DFT (r2SCAN) run on orthorhombic ZrS2O8 (No. 62) finished: electronic dielectric permittivity εel (r2SCAN meta-GGA) = 3.28
DFT (r2SCAN) run on orthorhombic Sb2O3 (No. 56) finished: electronic dielectric permittivity εel (r2SCAN meta-GGA) = 4.71
DFT (r2SCAN) run on trigonal InGeS3 (No. 162) finished: electronic dielectric permittivity εel (r2SCAN meta-GGA) = 6.58
DFT (r2SCAN) run on tetragonal Al3CuP2Se2 (No. 115) finished: electronic dielectric permittivity εel (r2SCAN meta-GGA) = 7.15
DFT (r2SCAN) run on tetragonal ZnBa2N2 (No. 139) finished: electronic dielectric permittivity εel (r2SCAN meta-GGA) = 6.36
DFT (r2SCAN) run on Zn5Al2S8 (I-4m2) finished: electronic dielectric permittivity εel (r2SCAN meta-GGA) = 5.12
DFT (r2SCAN) run on NiAs-type MgS (P63/mmc) finished: electronic dielectric permittivity εel (r2SCAN meta-GGA) = 4.94; vs observed: MgS (rock salt, Fm-3m): electronic permittivity = 5.1
DFT (r2SCAN) run on tetragonal InZn2AgTe4 (No. 82) finished: electronic dielectric permittivity εel (r2SCAN meta-GGA) = 8.72
DFT (r2SCAN) run on beta-Li2SO4 finished: electronic dielectric permittivity εel (r2SCAN meta-GGA) = 2.21
DFT (r2SCAN) run on HgTeSe2 (C2/m) finished: electronic dielectric permittivity εel (r2SCAN meta-GGA) = 17.57
DFT (r2SCAN) run on orthorhombic Cs3SCl (No. 62) finished: electronic dielectric permittivity εel (r2SCAN meta-GGA) = 2.78
DFT (r2SCAN) run on anticotunnite Li2O finished: electronic dielectric permittivity εel (r2SCAN meta-GGA) = 2.87; vs observed: Li2O (Fm-3m): electronic permittivity = 2.68 (infrared reflectivity)
DFT (r2SCAN) run on Ga(NO2)(NO3)4 (I-4) finished: electronic dielectric permittivity εel (r2SCAN meta-GGA) = 2.45
DFT (r2SCAN) run on cubic Cd3Li2Te4 (No. 215) finished: electronic dielectric permittivity εel (r2SCAN meta-GGA) = 6.47
DFT (r2SCAN) run on monoclinic YDyO3 (No. 5) finished: electronic dielectric permittivity εel (r2SCAN meta-GGA) = 3.78
DFT (r2SCAN) run on SiO2 (Pm-3m) finished: electronic dielectric permittivity εel (r2SCAN meta-GGA) = 1.68; vs observed: SiO2 (amorphous): electronic permittivity = 2.15 (high-frequency dielectric constant)
DFT (r2SCAN) run on monoclinic CdCa2Se3 (No. 15) finished: electronic dielectric permittivity εel (r2SCAN meta-GGA) = 6.28
DFT (r2SCAN) run on layered perovskite Ti2Ca3O7 finished: electronic dielectric permittivity εel (r2SCAN meta-GGA) = 4.88
DFT (r2SCAN) run on monoclinic BiCaO2Cl (No. 11) finished: electronic dielectric permittivity εel (r2SCAN meta-GGA) = 3.78
DFT (r2SCAN) run on trigonal Mg6N3I2Br (No. 164) finished: electronic dielectric permittivity εel (r2SCAN meta-GGA) = 5.47
DFT (r2SCAN) run on LiAlSn2F12 (P-1) finished: electronic dielectric permittivity εel (r2SCAN meta-GGA) = 2.11
DFT (r2SCAN) run on KAg2AsO4 (I-42m) finished: electronic dielectric permittivity εel (r2SCAN meta-GGA) = 3.77
DFT (r2SCAN) run on monoclinic ordered BeSiAs1.5P0.5 (No. 5) finished: electronic dielectric permittivity εel (r2SCAN meta-GGA) = 9.41
DFT (r2SCAN) run on trigonal Mg2BaO3 (No. 164) finished: electronic dielectric permittivity εel (r2SCAN meta-GGA) = 3.86